According to r2SCAN meta-GGA, MgCuBaF7 (space group No. 14) (temperature: 600 K) has a lattice thermal conductivity of 1.4 W/(m K), an isotopically pure lattice thermal conductivity of 1.4 W/(m K), a lattice thermal conductivity in 100 nm grains of 1.3 W/(m K), a lattice thermal diffusivity of 0.46 mm²/s, an isochoric heat capacity of 3.11 MJ/(m³ K) and a heat capacity weighted anharmonic linewidth percent of frequency of 5.3.
At the r2SCAN meta-GGA level, HfSrGeO5 (space group No. 15) (temperature: 600 K) shows a lattice thermal conductivity (a) of 1.6 W/(m K), a lattice thermal conductivity (b) of 1.4 W/(m K) and a lattice thermal conductivity (c) of 1.5 W/(m K).
As measured, GaS (P63/mmc) has a thermal conductivity of 10 W/(m K) (single crystal, in the basal plane, 295 K, steady-state heat flow). According to r2SCAN+rVV10, GaS (space group No. 187) (temperature: 300 K) has a lattice thermal conductivity of 28 W/(m K), an isotopically pure lattice thermal conductivity of 30 W/(m K), a lattice thermal conductivity in 100 nm grains of 12 W/(m K), a lattice thermal diffusivity of 16 mm²/s, an isochoric heat capacity of 1.72 MJ/(m³ K) and a heat capacity weighted anharmonic linewidth percent of frequency of 0.47.
At the r2SCAN meta-GGA level, Cu2ZnO4 (space group I41/a) (at 600 K) shows a lattice thermal conductivity of 4.5 W/(m K), an isotopically pure lattice thermal conductivity of 4.5 W/(m K), a lattice thermal conductivity in 100 nm grains of 3.4 W/(m K), a lattice thermal diffusivity of 1.2 mm²/s, an isochoric heat capacity of 3.77 MJ/(m³ K) and a heat capacity weighted anharmonic linewidth percent of frequency of 3.1.
According to r2SCAN meta-GGA, MgSr2BaSi2O8 (space group No. 164) (temperature: 600 K) has a lattice thermal conductivity of 1.6 W/(m K), an isotopically pure lattice thermal conductivity of 1.6 W/(m K), a lattice thermal conductivity in 100 nm grains of 1.5 W/(m K), a lattice thermal diffusivity of 0.55 mm²/s, an isochoric heat capacity of 2.86 MJ/(m³ K) and a heat capacity weighted anharmonic linewidth percent of frequency of 6.7.
At the r2SCAN meta-GGA level, WNbBa2N5 (space group No. 36) (temperature: 600 K) shows a lattice thermal conductivity (a) of 3.4 W/(m K), a lattice thermal conductivity (b) of 1.0 W/(m K) and a lattice thermal conductivity (c) of 1.2 W/(m K).
According to r2SCAN+rVV10, Tl2B2Se7 (space group No. 15) (temperature: 600 K) has a lattice thermal conductivity (a) of 0.40 W/(m K), a lattice thermal conductivity (b) of 0.20 W/(m K) and a lattice thermal conductivity (c) of 0.30 W/(m K).
According to r2SCAN meta-GGA, CoNa3O2 (space group No. 136) (temperature: 300 K) has a lattice thermal conductivity of 2.2 W/(m K), an isotopically pure lattice thermal conductivity of 2.2 W/(m K), a lattice thermal conductivity in 100 nm grains of 1.8 W/(m K), a lattice thermal diffusivity of 1.0 mm²/s, an isochoric heat capacity of 2.14 MJ/(m³ K) and a heat capacity weighted anharmonic linewidth percent of frequency of 4.1.
At the r2SCAN meta-GGA level, PrP5 (space group No. 11) (temperature: 300 K) shows a lattice thermal conductivity (a) of 4.6 W/(m K), a lattice thermal conductivity (b) of 7.7 W/(m K) and a lattice thermal conductivity (c) of 6.7 W/(m K).
At the r2SCAN meta-GGA level, CuYCaTeS2 (space group No. 63) (temperature: 300 K) shows a lattice thermal conductivity (a) of 3.9 W/(m K), a lattice thermal conductivity (b) of 1.6 W/(m K) and a lattice thermal conductivity (c) of 3.2 W/(m K).
At the r2SCAN meta-GGA level, ilmenite-type ZnTiO3 (space group R-3) (at 300 K) shows a lattice thermal conductivity of 6.1 W/(m K), an isotopically pure lattice thermal conductivity of 6.2 W/(m K), a lattice thermal conductivity in 100 nm grains of 4.2 W/(m K), a lattice thermal diffusivity of 2.0 mm²/s, an isochoric heat capacity of 3.08 MJ/(m³ K) and a heat capacity weighted anharmonic linewidth percent of frequency of 3.2.
According to r2SCAN meta-GGA, EuRbO2 (space group No. 166) (temperature: 300 K) has a lattice thermal conductivity (a) of 8.4 W/(m K), a lattice thermal conductivity (b) of 8.4 W/(m K) and a lattice thermal conductivity (c) of 3.9 W/(m K).
At the r2SCAN meta-GGA level, BaSrLaBiO6 (space group Pc) (at 300 K) shows a lattice thermal conductivity (a) of 1.2 W/(m K), a lattice thermal conductivity (b) of 1.3 W/(m K) and a lattice thermal conductivity (c) of 1.2 W/(m K).
According to r2SCAN meta-GGA, BiLa3O3 (space group No. 12) (temperature: 600 K) has a lattice thermal conductivity of 1.2 W/(m K), an isotopically pure lattice thermal conductivity of 1.2 W/(m K), a lattice thermal conductivity in 100 nm grains of 1.0 W/(m K), a lattice thermal diffusivity of 0.69 mm²/s, an isochoric heat capacity of 1.79 MJ/(m³ K) and a heat capacity weighted anharmonic linewidth percent of frequency of 7.9.
According to r2SCAN meta-GGA, Rb2Pd3S4 (space group Fmmm) (at 300 K) has a lattice thermal conductivity (a) of 3.2 W/(m K), a lattice thermal conductivity (b) of 2.9 W/(m K) and a lattice thermal conductivity (c) of 0.43 W/(m K).
According to r2SCAN meta-GGA, δ′-SrSiO3 (space group P21/c) (at 600 K) has a lattice thermal conductivity (a) of 1.5 W/(m K), a lattice thermal conductivity (b) of 1.4 W/(m K) and a lattice thermal conductivity (c) of 1.5 W/(m K).
At the r2SCAN meta-GGA level, BaRbPO4 (space group No. 62) (temperature: 300 K) shows a lattice thermal conductivity of 1.2 W/(m K), an isotopically pure lattice thermal conductivity of 1.2 W/(m K), a lattice thermal conductivity in 100 nm grains of 1.0 W/(m K), a lattice thermal diffusivity of 0.62 mm²/s and an isochoric heat capacity of 1.90 MJ/(m³ K).
According to r2SCAN+rVV10, Cd2GeSiAs4 (space group I-4) (at 300 K) has a lattice thermal conductivity of 6.9 W/(m K), an isotopically pure lattice thermal conductivity of 6.9 W/(m K), a lattice thermal conductivity in 100 nm grains of 2.8 W/(m K), a lattice thermal diffusivity of 4.3 mm²/s, an isochoric heat capacity of 1.58 MJ/(m³ K) and a heat capacity weighted anharmonic linewidth percent of frequency of 1.2.
At the r2SCAN meta-GGA level, AuKO (space group No. 139) (temperature: 300 K) shows a lattice thermal conductivity of 2.2 W/(m K), an isotopically pure lattice thermal conductivity of 2.2 W/(m K), a lattice thermal conductivity in 100 nm grains of 1.5 W/(m K), a lattice thermal diffusivity of 1.3 mm²/s, an isochoric heat capacity of 1.69 MJ/(m³ K) and a heat capacity weighted anharmonic linewidth percent of frequency of 3.2.
According to r2SCAN+rVV10, KAlSiS4 (space group I-4) (at 300 K) has a lattice thermal conductivity (a) of 1.7 W/(m K), a lattice thermal conductivity (b) of 1.7 W/(m K) and a lattice thermal conductivity (c) of 0.85 W/(m K).
According to r2SCAN meta-GGA, ScGdS3 (space group No. 62) (temperature: 300 K) has a lattice thermal conductivity of 2.1 W/(m K), an isotopically pure lattice thermal conductivity of 2.1 W/(m K), a lattice thermal conductivity in 100 nm grains of 1.6 W/(m K), a lattice thermal diffusivity of 1.2 mm²/s, an isochoric heat capacity of 1.76 MJ/(m³ K) and a heat capacity weighted anharmonic linewidth percent of frequency of 2.3.
At the r2SCAN+rVV10 level, YSiTe3 (space group No. 162) (temperature: 600 K) shows a lattice thermal conductivity of 1.6 W/(m K), an isotopically pure lattice thermal conductivity of 1.6 W/(m K), a lattice thermal conductivity in 100 nm grains of 1.2 W/(m K), a lattice thermal diffusivity of 1.3 mm²/s, an isochoric heat capacity of 1.23 MJ/(m³ K) and a heat capacity weighted anharmonic linewidth percent of frequency of 2.2.
At the r2SCAN+U level, SnCoZnO4 (space group No. 74) (temperature: 600 K) shows a lattice thermal conductivity of 9.6 W/(m K), an isotopically pure lattice thermal conductivity of 9.6 W/(m K), a lattice thermal conductivity in 100 nm grains of 5.5 W/(m K), a lattice thermal diffusivity of 2.9 mm²/s, an isochoric heat capacity of 3.34 MJ/(m³ K) and a heat capacity weighted anharmonic linewidth percent of frequency of 3.2.
At the r2SCAN meta-GGA level, zircon-type HoPO4 (temperature: 300 K) shows a lattice thermal conductivity of 16 W/(m K), an isotopically pure lattice thermal conductivity of 16 W/(m K), a lattice thermal conductivity in 100 nm grains of 8.6 W/(m K), a lattice thermal diffusivity of 6.9 mm²/s, an isochoric heat capacity of 2.33 MJ/(m³ K) and a heat capacity weighted anharmonic linewidth percent of frequency of 1.1.